Simulation summary

formula  space group  case  functional  remark  result  experiment
tetragonal Bi$_{2}$OTe$_{2}$  P4/nmm, no. 129  -  G0W0 with spin-orbit coupling  -  calculated bandgap energy 0.53 eV  -
tetragonal Sr$_{5}$TeSe$_{4}$  I4/mmm, no. 139  at 1 GPa  PET-MAD-S 1.6 (machine-learned potential)  without LO-TO splitting  top zone-centre optical mode 190 1/cm  -
monoclinic Rb$_{2}$Ga$_{2}$Se$_{3}$  C2/m, no. 12  -  HSE06  -  calculated lowest direct bandgap 2.01 eV; calculated band gap including spin-orbit coupling 1.99 eV  -
K2NpSbSe4  P2/m  -  r²SCAN+rVV10  -  avg. Bader charge (K) 0.79 e; avg. Bader charge (Np) 1.79 e; avg. Bader charge (Sb) 1.08 e; avg. Bader charge (Se) -1.11 e  -
hexagonal ZrBeSi  P6$_{3}$/mmc, no. 194  spin-orbit: if heavy  r2SCAN  -  r2SCAN square-wire resistivity ρ (w = 8 nm, T = 300 K, any SOC correction included) 58.5 μΩ·cm  -
tetragonal Ru$_{5}$Pt$_{4}$  I4/mmm, no. 139  +2% uniaxial strain along [110]  r2SCAN  -  length of lattice vector a 8.240 Å; unit-cell edge length c 3.814 Å; density ρ 16.49 g/cc; mean nearest-neighbour (NN) spacing 2.660 Å; shortest bond length from Pt to its first coordination sphere 2.670 Å; longest Pt bond length in the first coordination shell 2.892 Å  -
hexagonal germanium oxide  -  -  PBE  -  mean atomic volume 14.4 A^3/atom  volume = 13.54 Å³/atom (298 K, diffraction)
Fm-3m Co(111) on P-3c1 Mg4Nb2O9(0001)  -  -  r²SCAN+rVV10  this method failed a lab check: work of separation  ideal work of separation 0.80 J/m²  -
monoclinic TlPuTeO$_{6}$  C2/m, no. 12  -  r²SCAN shifted to the HSE06 gap  -  refractive index (589 nm, 18° from c) 2.07; refractive index for 589 nm light polarised at an angle of 52° to the a-axis 2.14; b-axis refractive index at 589 nm 2.41  -
tetragonal Zr$_{3}$GeO$_{8}$  I$\bar{4}$2m, no. 121  conduction electrons  PBEsol on HSE06 bands + spin-orbit coupling  Along at least one direction, the mobility isn't converged; The power factor isn't converged with the carriers' mesh of wavevectors  a-axis drift mobility (300 K) 17 cm²/Vs; carrier drift mobility in the c direction at 300 K 6.8 cm²/Vs  -
a-Sn$_{21.3}$In$_{13}$Zn$_{1.8}$O$_{63.9}$  -  -  r²SCAN with HSE06's shift  a learned potential made the glass  RI at 633 nm 2.101  -
monoclinic Ca$_{8}$ZnSn$_{2}$  C2/m, no. 12  -  r2SCAN  -  slope of ln(magnetic moment) vs. ln(volume) 2.98; incompressibility K 24.3 GPa  -
triclinic RhSi$_{3}$P$_{3}$  P1, no. 1  -  r2SCAN  -  avg. Bader charge (Rh) -0.49 e; avg. Bader charge (Si) 0.92 e; avg. Bader charge (P) -0.76 e  -
rhombohedral ZrTaMn$_{4}$  R3m, no. 160  -  r2SCAN  -  Zr 4d electron count per atom (filled states) 3.3; occupied Zr 4d band centre relative to E$_{F}$ -2.13 eV; Ta 5d electron count per atom (filled states) 4.1; occupied Ta 5d band centre relative to E$_{F}$ -2.04 eV; Mn 3d electron count per atom (filled states) 5.7; occupied Mn 3d band centre relative to E$_{F}$ -2.78 eV  -
monoclinic Y$_{4}$CAsSe$_{2}$  P2/m, no. 10  -  r2SCAN  -  wavelength of the reflectance dip 410 nm; R$_{min}$ at the reflectivity dip 25 %  -
cubic palladium triphosphide  Im$\bar{3}$, no. 204  -  r2SCAN  -  temperature coefficient of resistance (TCR) at 300 K 0.43 % per K; 77 K resistivity 8.1 μΩ·cm; 8 nm wire resistivity at 300 K along the best of three axes 120 μΩ·cm; electronic mean free path λ at T = 300 K weighted by contribution to the current 3.1 nm; Drude relaxation time at 300 K 8.2 fs; κ$_{el}$ at 300 K from the Wiedemann–Franz relation 7.9 W m-1 K-1  -
monoclinic Sr$_{2}$Pd$_{3}$Bi$_{2}$  C2/m, no. 12  -  r²SCAN+rVV10  -  elastic stiffness C44 21.4 GPa; elastic stiffness C55 16.1 GPa; elastic stiffness C66 16.7 GPa; elastic stiffness C15 1.1 GPa; elastic stiffness C25 -7.4 GPa; elastic stiffness C35 -0.5 GPa  -
orthorhombic ZrPtZn$_{2}$  Cmcm, no. 63  -  r2SCAN  -  Zr 4d electron count per atom (filled states) 3.3; occupied Zr 4d band centre relative to E$_{F}$ -2.25 eV; Pt 5d electron count per atom (filled states) 9.1; occupied Pt 5d band centre relative to E$_{F}$ -3.74 eV; Zn 3d electron count per atom (filled states) 9.9; occupied Zn 3d band centre relative to E$_{F}$ -7.39 eV  -
monoclinic Ba$_{6}$Si$_{2}$HBr$_{3}$  C2/m, no. 12  -  r²SCAN+rVV10  -  minimum barium–silicon bond distance d$_{min}$ 3.20 Å; minimum barium–hydrogen bond distance d$_{min}$ 3.23 Å; minimum barium–bromine bond distance d$_{min}$ 3.47 Å  -
amorphous Zr0.6Al0.4O1.8 on monolayer MoS2  -  -  r2SCAN  a learned potential made the glass; this method failed its lab check  volumetric mass density of the gate dielectric 4.509 g/cc; relative permittivity of the insulating film at optical frequencies 3.832  -
Li4Ba3Sn8  C2/m  electrons  r²SCAN + spin-orbit coupling  The undoped crystal's own electrons and holes change the coefficient by 10 μV/K or more up to 10²⁰ per cm³ at 300 K, up to 10²¹ at 600 K and up to 10²¹ at 900 K, and the second set's often at heavier doping and lower temperature too. Those values hang on the overlap, and on giving electrons and holes the same relaxation time. r2SCAN can close a real gap. HSE06 gives these bands no gap  thermoelectric power at 900 K and a carrier density of 1e+18 cm⁻³ -41 μV K⁻¹; thermoelectric power at 900 K and a carrier density of 1e+19 cm⁻³ -41 μV K⁻¹; thermoelectric power at 900 K and a carrier density of 1e+20 cm⁻³ -44 μV K⁻¹; thermoelectric power at 900 K and a carrier density of 1e+21 cm⁻³ -39 μV K⁻¹  -
orthorhombic Ba$_{3}$Sc(CO$_{3}$)F$_{7}$  Cmcm, no. 63  point defect S$_{\mathrm{F}}$, site 16h at 0.12 0.24 0.5  r²SCAN with HSE06 band edges  further charges may be stable  ε(0/−1) − E$_{v}$ 2.73 eV; E$_{c}$ − ε(0/−1) 4.42 eV  -
hexagonal ScAuSn  P6$_{3}$/mmc, no. 194  -  PET-MAD-S 1.6 (machine-learned potential)  -  Debye characteristic temperature from elastic data 177.8 K  -
MnP2S6  C2  -  r²SCAN+rVV10 and HSE06  -  highest infrared-active longitudinal optical mode frequency 593 1/cm  -
tetragonal indium(II) oxide  I4/mmm, no. 139  -  r2SCAN  -  shear modulus 27.4 GPa; Young's modulus E 75.1 GPa  -
trigonal MgBe$_{2}$N$_{2}$  P$\bar{3}$m1, no. 164  -  PBEsol  -  density ρ 3.08 g/cc; energy relative to competing phases -95 meV per atom  -
triclinic Mn$_{2}$(PO$_{4}$)(P$_{2}$O$_{7}$)  P$\bar{1}$, no. 2  -  HSE06  -  calculated bandgap energy 1.82 eV  -
monoclinic MnTeSe$_{4}$  C2/m, no. 12  -  r²SCAN+rVV10  -  modulus of the Mn atomic spin moment with SO coupling 3.37 μB; net spin moment μ$_{S}$ from a spin-orbit calculation 3.03 μB per formula unit  -
cubic Al$_{8}$SbAs$_{7}$  F$\bar{4}$3m, no. 216  point defect As$_{\mathrm{Al}}$, site 16e at 0.13 0.13 0.13  HSE06  -  zero-phonon line energy E$_{ZPL}$ for capture of a hole by the defect with charge 0 0.94 eV; Franck–Condon relaxation energy on hole trapping by the 0 charge state 0.16 eV; mean phonon energy ħω for hole capture at q = 0 34 meV; lower bound to the Huang-Rhys S factor for hole capture at a centre in charge state 0 4.6; classical activation energy for non-radiative capture of a hole by the defect with charge 0 0.98 eV; luminescence peak if a centre of charge 0 captures a hole radiatively 0.78 eV  -
rhombohedral GST124 (0001) on rhombohedral boron (10$\bar{1}$1)  -  -  r²SCAN+rVV10 with HSE06 band edges  -  band offset CBM(GeSb$_{2}$Te$_{4}$) − CBM(B) -1.96 eV  -
triclinic SnAu$_{2}$F$_{8}$  P$\bar{1}$, no. 2  -  r²SCAN+D3(BJ)  doubtful  electron effective mass 3.76 m₀  -
orthorhombic Tl$_{2}$BaI$_{4}$  Cmmm, no. 65  -  r²SCAN+rVV10 shifted to the HSE06 gap  -  n (E ∥ a, λ = 589 nm) 2.23; b-axis refractive index at 589 nm 2.27; refractive index for 589 nm light polarised parallel to the c-axis 2.30  -